Simulation summary

Q: What does MACE-MPA-0 (machine-learned potential) give for Mg3Sc2Os (#123)?
A: The wavenumber of the lowest-lying optical phonon at the Brillouin zone centre (negative if imaginary) is 82.84 cm⁻¹.

Q: What does HSE06 give for Li3AgTa2Nb2O12 (#201)?
A: The electronic part of the relative permittivity (ε_el) is 5.10, the lowest optical phonon frequency at Γ is -94 cm⁻¹ and the highest Γ-point phonon frequency including LO–TO splitting is 920 cm⁻¹.

Q: What does r²SCAN+rVV10 give for Fe2Ni2PdAs4 (P21/m)?
A: The enthalpy of formation is -0.17 eV per atom.

Task: estimate the r2SCAN result for Ca3MgSn2 (#72).
Answer: formation energy relative to the convex hull 74 meV per atom, cohesive energy per atom 3.05 eV per atom, calculated density 3.46 g/cc and formation enthalpy with spin-orbit coupling -0.635 eV per atom

Q: What does r2SCAN give for Zr4AlSnN2 (P-6m2)?
A: The bare conduction-electron plasma energy E_p is 4.26 eV, the smallest eigenvalue of the unscreened plasma frequency tensor is 2.87 eV, the first (lowest) plasmon energy is 14.80 eV, the solar absorptivity of the opaque material is 43 %, the light transmittance τ_v of a 10 nm layer is 21 % and the spectral width of the indefinite-permittivity range is 0.00 eV.

Task: estimate the r2SCAN result for Ta2GaC (#160).
Answer: resistivity ρ at 300 K 16.1 micro-ohm cm

Q: What does r2SCAN give for LaZnGeO (#129)?
A: The absorption cross section per unit volume of a small sphere in water from 400 to 700 nm is 4.6 μm²/μm³ and the absorption cross section per unit volume of a small sphere in water from 700 to 1350 nm is 15 μm²/μm³.

Task: estimate the HSE06 result for Ta3Ti2 (#139).
Answer: electronic DOS in a window of about ±0.2 eV centered on the Fermi energy 1.462 states/eV per atom

Task: estimate the r²SCAN+rVV10 result for BeGeSb2 (#122) (absolute temperature 300 K).
Answer: phonon frequency at which cumulative κ_lat reaches 50% of the total 44 cm⁻¹ and phonon frequency at which cumulative κ_lat reaches 90% of the total 98 cm⁻¹

Task: estimate the r2SCAN result for Sr5La2Sc2Ti4V2Sb2O17 (I4/mmm).
Answer: atomic volume 14.4 Å^3/atom

Task: estimate the r2SCAN result for RuP2O7(011) surface (#2) (outermost layer a half-occupied layer of O, subsurface P, a half-occupied layer of O and 2 O).
Answer: local moment on the ruthenium atoms nearest the surface 1.08 Bohr magnetons

Q: What does r²SCAN+U give for Cu2CoF9 (#12)?
A: The mean Cu Bader volume is 6.8 Å^3, the mean Co Bader volume is 6.9 Å^3 and the mean F Bader volume is 14.1 Å^3.

Task: estimate the r2SCAN result for LaV6Sn6 (#191).
Answer: bulk modulus B_0 80 GPa

Task: estimate the HSE06 with spin-orbit coupling where it matters, at 300 K result for Pb2Dy2O7 (#227) (remark: without spin-orbit coupling).
Answer: m*_DOS,h (HSE06) 5.55 m0

Task: estimate the PBEsol + SOC result for WNiP (#189).
Answer: EPC constant λ 0.76, percentage of the electron-phonon coupling constant λ from the three lowest branches 22 %, SC transition temperature (Tc) 7.1 K, anisotropic superconducting transition temperature 7.9 K, critical temperature T_c estimated with McMillan's equation 7.8 K and Allen-Dynes superconducting critical temperature 8.1 K

Q: What does r²SCAN + SOC give for conduction-band electrons in AgAlSnSe4 (#82)?
A: The S (300 K, doping 1e+18 cm⁻³) is -297 μV K⁻¹, the S (300 K, doping 1e+19 cm⁻³) is -125 μV K⁻¹ and the S (300 K, doping 1e+20 cm⁻³) is -43 μV K⁻¹.

In the lab, NaSb (P21/c) shows a formation enthalpy of -66.11 kJ/mol, or -0.3426 eV/atom (selected value of Hultgren et al.).
Q: What does r2SCAN give for NaSb (#14)?
A: The enthalpy of formation is -0.46 eV per atom.

Q: What does r²SCAN+rVV10 shifted to the HSE06 gap give for CaPb2SnSe4 (#10)?
A: The computed absorption onset energy minus bandgap is 0.32 eV, the photon energy hν at the 10 per micron onset of direct absorption is 1.59 eV, the absorption coefficient at 589 nm from direct transitions is 30 per μm and the ideal PCE at 0.5 μm absorber thickness (direct transitions only) is 9.2 %.

Task: estimate the r2SCAN result for Nb8PdGe2Sb4 (I-42m).
Answer: imaginary dielectric function ε_2 (interband only) at 3 eV 16 and imaginary dielectric function ε_2 (interband only) at 5 eV 11

Task: estimate the r2SCAN result for Mn4Co3Ni (#139).
Answer: imaginary dielectric function ε_2 (interband only) at 0.5 eV 38, imaginary dielectric function ε_2 (interband only) at 0.75 eV 28, imaginary dielectric function ε_2 (interband only) at 1 eV 22, imaginary dielectric function ε_2 (interband only) at 1.25 eV 17, imaginary dielectric function ε_2 (interband only) at 1.5 eV 14 and imaginary dielectric function ε_2 (interband only) at 2 eV 17

Task: estimate the r2SCAN result for CaAg3 (#59).
Answer: Re(ε) at 633 nm -15 and optical dielectric constant (imaginary part, 633 nm) 5.9

Q: What does r2SCAN give for vuagnatite (CaAlSiO4(OH))?
A: The absolute value of eQV_zz/h at the aluminum nucleus is 8.85 MHz, the highest NQR transition frequency for Al is 2.40 MHz, the electric field gradient V_zz at H is 2.11 ×10²¹ V/m², the H quadrupolar asymmetry parameter η_Q is 0.04, the absolute value of eQV_zz/h at the hydrogen nucleus is 0.145 MHz and the highest NQR transition frequency for H is 0.111 MHz.

Q: What does r2SCAN give for SrYCu2 (#123)?
A: The atomic volume is 23.6 Å^3/atom.

Task: estimate the r²SCAN + SOC result for holes in Bi3InO6 (R-3).
Answer: maximum S²σ/τ at 300 K 12 ×10¹⁰ W/(m K² s), maximum S²σ/τ at 600 K 14 ×10¹⁰ W/(m K² s) and maximum S²σ/τ at 900 K 15 ×10¹⁰ W/(m K² s)

Q: What does r²SCAN+rVV10 give for Na2Tl3InBr6 (#12)?
A: The absolute value of eQV_zz/h at the indium nucleus is 59.5 MHz and the highest NQR transition frequency for In is 9.80 MHz.

Task: estimate the HSE06 result for FeGeF4 (#15).
Answer: computed band gap energy E_g of the free-standing monolayer 3.91 eV

Task: estimate the r2SCAN result for Ti4C3N (#221) (absolute temperature 300 K).
Answer: median phonon mean free path for heat conduction 74 nm, median heat-carrier speed 5.4 km/s and median heat-carrier lifetime 13 ps

Q: What does r2SCAN give for LuCuO2 (#166) ((10-10)-plane biaxial strain: -1%) (remark: without LO-TO splitting)?
A: The highest optical phonon frequency at Γ is 708 cm⁻¹.

Q: What does r2SCAN give for Sr2MnGaS5 (P1)?
A: The magnetic moment is 0.00 μ_B/atom.

Q: What does HSE06 give for O vacancy in amorphous LaAlO3 (mean over sites, Fermi level at the valence band's top, against O2 molecules) (remark: this method failed its lab check; a learned potential made the glass)?
A: The formation energy of the +2 charge state is -1.13 eV, the formation energy of the +1 charge state is 2.51 eV, the formation energy of the 0 charge state is 6.06 eV, the formation energy of the -1 charge state is 10.84 eV and the formation energy of the -2 charge state is 15.75 eV.

Q: What does r²SCAN+U give for SrNi2V2O8 (I41cd)?
A: The root-mean-square displacement of strontium along the c axis at 298 K is 0.111 Å, the root-mean-square displacement of strontium perpendicular to the c axis at 298 K is 0.100 Å, the root-mean-square displacement of nickel along the c axis at 298 K is 0.067 Å, the root-mean-square displacement of nickel perpendicular to the c axis at 298 K is 0.073 Å, the root-mean-square displacement of vanadium along the c axis at 298 K is 0.070 Å and the root-mean-square displacement of vanadium perpendicular to the c axis at 298 K is 0.066 Å.

Task: estimate the r2SCAN result for LaIrPdSn2 (P4/nmm).
Answer: imaginary dielectric function ε_2 (interband only) at 0.5 eV 33, imaginary dielectric function ε_2 (interband only) at 0.75 eV 24, imaginary dielectric function ε_2 (interband only) at 1 eV 21, imaginary dielectric function ε_2 (interband only) at 1.25 eV 20, imaginary dielectric function ε_2 (interband only) at 1.5 eV 25 and imaginary dielectric function ε_2 (interband only) at 2 eV 15